fluorite CdF2, +0.8% biaxial strain in the (001) plane; LDA; cell volume per atom 12.6 Å^3/atom; vs expt.: unstrained CdF2 (Fm-3m): volume 13.03 Å³/atom (diffraction)
O1 Ta1 [Pm-3m, #221]; r2SCAN; cell volume per atom 12.4 Å^3/atom; vs expt.: O1 Ta1 (Fm-3m): volume 10.50 Å³/atom (diffraction)
I1 La1 [P6_3/mmc, #194]; r2SCAN; cell volume per atom 33.5 Å^3/atom; vs expt.: volume 32.46 Å³/atom (diffraction)
L10 AuCu [P4/mmm, #123], +1.5% biaxial strain in the (001) plane; PBEsol+D3(BJ); cell volume per atom 13.7 Å^3/atom; vs expt.: unstrained AuCu (P4/mmm): volume 14.39 Å³/atom (diffraction)
Ca1 P3 Pd3 Sr2 [P-62m, #189]; r2SCAN; cell volume per atom 21.4 Å^3/atom
Mg2TaN3 [Cmc21]; r2SCAN; cell volume per atom 13.2 Å^3/atom
Al [Fm-3m, #225], -0.75% biaxial strain in the (001) plane; PET-MAD-S 1.6 (machine-learned potential); cell volume per atom 15.8 Å^3/atom; vs expt.: unstrained Al (Fm-3m): volume 16.60 Å³/atom (diffraction)
Cr1 Hf1 O5 Sc1 [Cc, #9]; PBE; cell volume per atom 11.4 Å^3/atom
YAgS2 [P1]; r2SCAN; cell volume per atom 22.1 Å^3/atom
wurtzite InN [P63mc]; PET-OMat-S (machine-learned potential); cell volume per atom 16.1 Å^3/atom; vs expt.: volume 15.39 Å³/atom (diffraction)
Be2 N2 Sr1 [I4/mcm, #140]; PBEsol; cell volume per atom 11.7 Å^3/atom; vs expt.: volume 11.93 Å³/atom (diffraction)
C3 Hg3 Nb2 Ta4 [P-3m1, #164]; r2SCAN; cell volume per atom 15.9 Å^3/atom
B2 Be1 Ir1 Ru1 [I4mm, #107]; r2SCAN+rVV10; cell volume per atom 9.7 Å^3/atom
Be5 N3 Ni1 [P-6m2, #187]; r2SCAN; cell volume per atom 7.9 Å^3/atom
Hf1 N2 Ta1 [P-6m2, #187]; PBEsol; cell volume per atom 10.9 Å^3/atom
Pd6AlSe2 [I4mm]; r2SCAN; cell volume per atom 17.0 Å^3/atom
Cl1 I1 Pb1 [P-3m1, #164]; r2SCAN+rVV10; cell volume per atom 36.1 Å^3/atom
Cs1 Pb1 Pd1 [P2_1/m, #11]; PBEsol; cell volume per atom 34.4 Å^3/atom
Ge1 Se4 Zn2 [I-42m, #121]; r2SCAN+rVV10; cell volume per atom 24.0 Å^3/atom
Cd1 O2 Zn1 [P4/mmm, #123]; LDA; cell volume per atom 11.1 Å^3/atom
AgRh(CO3)2 [P63/m]; r2SCAN+D4; cell volume per atom 10.8 Å^3/atom
PtIn2 [Fm-3m]; MS2; cell volume per atom 21.4 Å^3/atom; vs expt.: volume 21.48 Å³/atom (diffraction)
beta-SiC, at 10 GPa; PBE; cell volume per atom 10.2 Å^3/atom; vs expt.: SiC (F-43m) at ambient pressure: volume 10.35 Å³/atom (diffraction)
hexagonal La2O3 [P-3m1], at 2.5 GPa; PET-MAD-S 1.6 (machine-learned potential); cell volume per atom 15.9 Å^3/atom; vs expt.: La2O3 (Ia-3) at ambient pressure: volume 18.62 Å³/atom (diffraction)